Sn5RhCa in P4/mmm
functional: DFT-PBEsol
volume: 23.7 Å³/atom

Hg4Cd4S7Se in P3m1
functional: PET-OMAD-S (machine-learned potential)
lowest optical phonon at the zone centre (negative if imaginary): 14.29 cm⁻¹

InZnAg3 in P-1
functional: DFT-r2SCAN
resistivity times mean free path along worst axis: 15.5 ×10⁻¹⁶ Ω m²

ReTe2 in P-1, holes
functional: HSE06+SOC
Seebeck coefficient at 600 K (doping 1e+18 per cm³): 619 μV/K
Seebeck coefficient at 600 K (doping 1e+19 per cm³): 426 μV/K
Seebeck coefficient at 600 K (doping 1e+20 per cm³): 232 μV/K
Seebeck coefficient at 600 K (doping 1e+21 per cm³): 63 μV/K

Cd2TeSe in P3m1, point defect Va(Cd)^0, Wyckoff position 1b at (1/3, 2/3, 0.47), in the Cd-rich limit
functional: r2SCAN+rVV10
defect formation energy: 2.58 eV

2D heterostructure ZrSSe/MoSTe
functional: r2SCAN+rVV10
remark: unreliable, as it has next to no gap
binding energy: 16.5 meV/Å²
spacing: 3.68 Å
interface dipole: 0.570 eV

GaRh4Mg2Ge in P4/mmm
functional: DFT-r2SCAN
reflectance (450 nm): 47 %
reflectance (550 nm): 49 %
reflectance (633 nm): 51 %
reflectance (650 nm): 52 %

Sc2CaSrO5 in P2_1/m
functional: DFT-r2SCAN
net moment: 0.00 μB/atom

Hf2MnRh in P4/mmm, -1.6% uniaxial strain along [110]
functional: PBEsol+DMFT
largest lasting moment of a d shell in the paramagnet: 0.151 μB
largest instantaneous moment of a d shell: 1.742 μB
mass enhancement of the quasiparticles: 1.135

Mn2P4O13 in C2/c
functional: r2SCAN+U+rVV10
volume: 12.8 Å³/atom

B4C in Cm, H on C's site, site 2a at 0.57 0 0.92
functional: r2SCAN with HSE06 band edges
emission width at 300 K (electron capture at charge 0): 0.53 eV

LiCoPO4 (lithium cobalt(II) phosphate) in C2/c
functional: DFT-HSE06
electronic permittivity: 3.02
refractive index: 1.74
birefringence: 0.047
reflectance below the gap: 0.073
electronic polarisability: 6.61 Å³ per formula unit

IrPTe in Pca21, (010) surface, 18.2 Å film
functional: SCAN+rVV10
surface electron affinity: 4.34 eV

Ti4La3O12 in Amm2, point defect Va(O)^0 (site 4 of 5), periodic cell with 38 atoms
functional: DFT-r2SCAN
density of states within about 0.4 eV of the Fermi level: 0.321 states/eV per atom

CrOCl (chromium(III) oxide chloride), nanosheet, in-plane uniaxial ε = -1%, ⊥ shortest lattice translation
functional: DFT-HSE06
net moment: 1.00 μB/atom

ScAuSrSe3 in P2_1/m, holes in the valence band
functional: r2SCAN+SOC
remark: The undoped crystal's own electrons and holes change the coefficient by 10 μV/K or more up to 10¹⁹ per cm³ at 300 K, up to 10²⁰ at 600 K and up to 10²⁰ at 900 K, and the second set's often at heavier doping and lower temperature too. Those values, of which some even have their sign reversed, hang on the gap, and on giving electrons and holes the same relaxation time. r2SCAN usually makes a gap too narrow. HSE06 gives these bands a gap of 0.50 eV
highest power factor over relaxation time (300 K): 4.9 ×10¹⁰ W/(m K² s)
highest power factor over relaxation time (600 K): 9.6 ×10¹⁰ W/(m K² s)
highest power factor over relaxation time (900 K): 11 ×10¹⁰ W/(m K² s)

Sc4FeGa12 in Im-3m
functional: DFT-r2SCAN
absorption of a small sphere in water (400 to 700 nm): 13 μm²/μm³
absorption of a small sphere in water (700 to 1350 nm): 3.9 μm²/μm³

SnAg2Se3 in Cmc2_1
functional: MACE-MPA-0 (machine-learned potential)
remark: without LO-TO splitting
top optical phonon: 209 cm-1

Rb2Cs2OCl2 in I4/mmm
functional: r2SCAN+rVV10
mean electron mass: 0.46 m_e

C14H8O2 in P2_1/c
functional: r2SCAN+rVV10
energy of formation: -0.07 eV/atom

zircon-type scandium orthovanadate in I4_1/amd, ε_[001] = -2.4%, uniaxial
functional: DFT-HSE06
lattice constant a: 6.839 Å
lattice constant c: 5.962 Å
density: 3.808 g/cm³
mean distance to the nearest neighbour: 1.766 Å
shortest distance from Sc to its first shell of neighbours: 2.154 Å
longest distance from Sc to its first shell of neighbours: 2.316 Å
observed: unstrained ScVO4 (I41/amd): a = 6.788, c = 6.139 Å (296 K, diffraction), density = 3600 kg/m³

Na2LiInBr4 in Cmcm
functional: r2SCAN+rVV10
nearest neighbours (Li–Br): 2.46 Å
nearest neighbours (Na–Br): 2.89 Å
nearest neighbours (In–Br): 3.33 Å

Ga2AuCuO4 (10-10) in P-6m2, terminated by AuO2 over 2 Ga, from the bulk band edges
functional: DFT-r2SCAN
surface electron affinity: 4.52 eV

C11H19NO8 in P2_1
functional: r2SCAN+rVV10
energy above hull: 199 meV/atom
cohesive energy: 4.52 eV/atom
density: 1.52 g/cm³